{"formula": "AlP/In0.75Ga0.25P on GaAs(001)", "xc": "HSE06 with spin–orbit coupling", "ΔEc (In0.75Ga0.25P relative to AlP) [eV]": 0.222, "ΔEv (AlP relative to In0.75Ga0.25P) [eV]": -0.493, "calculated band gap of AlP [eV]": 1.886, "calculated band gap of In0.75Ga0.25P [eV]": 1.615}
{"formula": "GeS2", "sg": "I-42d", "xc": "r2SCAN", "slope of the CB edge energy vs. temperature at T = 300 K in a fixed cell [meV/K]": -0.74, "zero-point renormalization of the conduction band minimum at fixed lattice parameters [meV]": -170, "CBM renormalization at 300 K without thermal expansion [meV]": -309}
{"formula": "CdAs2", "sg": "I4122", "xc": "r2SCAN and r2SCAN+rVV10", "static dielectric constant": 17.7, "experiment": "static permittivity 17 (in the basal plane, 295 K, far-infrared reflectivity)"}
{"formula": "ZrTa3B4", "sg": "Pmm2", "xc": "r2SCAN", "unscreened free-carrier plasma energy ħω_p [eV]": 3.95, "lowest of the three principal unscreened plasma energies [eV]": 2.94, "lowest volume plasmon energy Ep [eV]": 22.06, "solar absorptance of an opaque sample [%]": 46, "light transmittance τv of a 10 nm layer [%]": 26, "spectral width of the hyperbolic regime [eV]": 0.00}
{"formula": "monoclinic Mn4O12Sr7", "sg": "P21/c", "xc": "HSE06", "high-frequency relative permittivity": 4.19, "n": 2.05, "birefringence magnitude": 0.121, "normal-incidence reflectance below the band gap": 0.118, "high-frequency polarizability α∞ [Å³ per formula unit]": 41.3}
{"formula": "KNaSe5", "sg": "Cm", "xc": "r2SCAN+rVV10", "effective mass mn* for electrons 24° away from [101] [m0]": 0.15, "effective electron mass in the b direction [m0]": 1.1, "effective mass mn* for electrons 15° away from [10−1] [m0]": 1.4}
{"formula": "orthorhombic ordered In0.4Al0.6P0.2As0.8", "sg": "Imm2", "case": "+3% biaxial strain in the (001) plane", "xc": "evGW@r2SCAN", "calculated lowest direct band-gap energy E_dir [eV]": 1.836}
{"formula": "(01-12) rhombohedral RhTa8 surface", "sg": "R-3", "xc": "r2SCAN", "surface energy per unit area [J/m2]": 2.88}